crystal & space group & case & method & result & measured \\
\hline
PdAu$_{2}$Cl$_{4}$ & P-1, triclinic & - & HSE06 & theoretical direct band gap 2.25 eV & - \\
ClO$_{2}$F$_{7}$ & C2, monoclinic & - & r2SCAN+rVV10 & density 2.42 g cm⁻³; decomposition energy ΔE$_{d}$ (compound minus competing phases) 8 meV per atom; E$_{coh}$ per atom 1.80 eV/atom & - \\
beta-manganese(II) pyrovanadate & - & - & r2SCAN+U & density 3.85 g cm⁻³; decomposition energy ΔE$_{d}$ (compound minus competing phases) -16 meV per atom & density = 3.8 g/cm³ (thortveitite type, X-ray) \\
B1 strontium monotelluride & - & at 0.5 GPa & HSE06 & theoretical band gap 2.34 eV & SrTe (Fm-3m) at ambient pressure: smallest direct gap = 3.6 eV (optical spectroscopy) \\
BaGdCl$_{5}$ & C2/c, monoclinic & - & r2SCAN+rVV10 & cell volume per atom 25.6 Å³ per atom & - \\
HfZr$_{2}$S$_{5}$Se & P3m1, trigonal & - & HSE06 & theoretical largest eigenvalue gap in the neighborhood of the Fermi level 1.065 eV; theoretical energy separation between the highest filled and lowest empty states 1.065 eV & - \\
ZrVC$_{2}$ & R3m, rhombohedral & on the lattice of ZrSiC2 & SCAN & theoretical band gap 0.00 eV & - \\
InAlN2 & P3m1 & - & PBEsol & modulus of rigidity (Hill average) 75.76 GPa; E$_{VRH}$ 196.6 GPa; c$_{11}$ 262.9 GPa; c$_{12}$ 108.9 GPa; c$_{13}$ 96.08 GPa & - \\
V$_{6}$NiTe & Pm-3, cubic & - & PBE & formation energy from the elements -0.07 eV/atom & - \\
MoAl$_{2}$ & P4/mmm, tetragonal & - & r²SCAN & phonon-induced electrical resistivity parallel to the basal plane at 300 K 16.57 uOhm cm; phonon resistivity ρ$_{ph}$ parallel to c at T = 300 K 23.42 uOhm cm; total EPC strength λ 0.276; mean free path l$_{e}$ of conduction electrons at 300 K 9.477 nm & MoAl2 (phase not stated): resistivity = 241 μΩ cm (293 K) \\
15R-zinc monosulfide & - & - & HSE06 & theoretical direct band gap 3.46 eV & ZnS (β, F-43m): band gap = 3.6 eV (0 K) \\
fcc elemental lithium & - & - & PBE & cell volume per atom 19.7 Å³ per atom & volume = 21.35 Å³/atom (diffraction) \\
LiH$_{5}$TeO$_{6}$ & P1, triclinic & - & r2SCAN+rVV10 & magnetization M 0.00 μB per atom & - \\
lutetium oxysulphate (Lu$_{2}$O$_{2}$(SO$_{4}$)) & C2/c, monoclinic & - & HSE06 & theoretical direct band gap 7.36 eV & - \\
yttrium hypocarbide (Y$_{2}$C) & R-3m, rhombohedral & +1.5% uniaxial strain along [0001] & PET-OMat-S (machine-learned potential) & cell volume per atom 23.2 Å³ per atom & unstrained Y2C (R-3m): volume = 22.71 Å³/atom (diffraction) \\
aluminium nitride (AlN) & - & -1.2% uniaxial strain along [1-100] & MEAM (force field) & E$_{strain}$ 0.865 meV per atom; stress along the uniaxial loading direction (positive for tension) -2.197 GPa & - \\
rock-salt BaTe & Fm-3m & - & GW (G₀W₀@PBE) & theoretical minimum direct energy gap 2.914 eV & - \\
RhIn3 & Pm-3m & - & PBEsol & theoretical band gap 0.00 eV & - \\
Li11Cu7Sb2 & P-3m1 & - & r²SCAN & total solar absorptance of a smooth, flat surface 48 %; LSPR quality factor −ε′/ε″ (λ = 555 nm) 0.19; optical reflectance for 555 nm light 47 %; visible light transmission (VLT) at 10 nm film thickness 34 %; reflectivity difference ΔR between polarisations at λ = 555 nm 21 points; E$_{p}$,mid/E$_{p}$,max of the three principal plasma energies 1 & - \\
aluminium antimonide (AlSb) & - & - & PBE & cell volume per atom 30.3 Å³ per atom & volume = 28.86 Å³/atom (diffraction) \\
Cd$_{2}$FeOCl$_{5}$ & C2/m, monoclinic & - & r2SCAN+U & formation energy from the elements -1.26 eV/atom & - \\
shandite-type Co$_{3}$InSnS$_{2}$ & - & - & r2SCAN+rVV10 & formation energy from the elements -0.36 eV/atom & - \\
dipotassium hexafluorostannate (K$_{2}$SnF$_{6}$) & Fm-3m, cubic & - & r²SCAN & magnetization M 0.00 μB per atom & - \\
tantalum oxide phosphate (TaO(PO$_{4}$)) & P4$_{1}$, tetragonal & - & r²SCAN & density 5.39 g cm⁻³; E$_{coh}$ per atom 6.42 eV/atom & - \\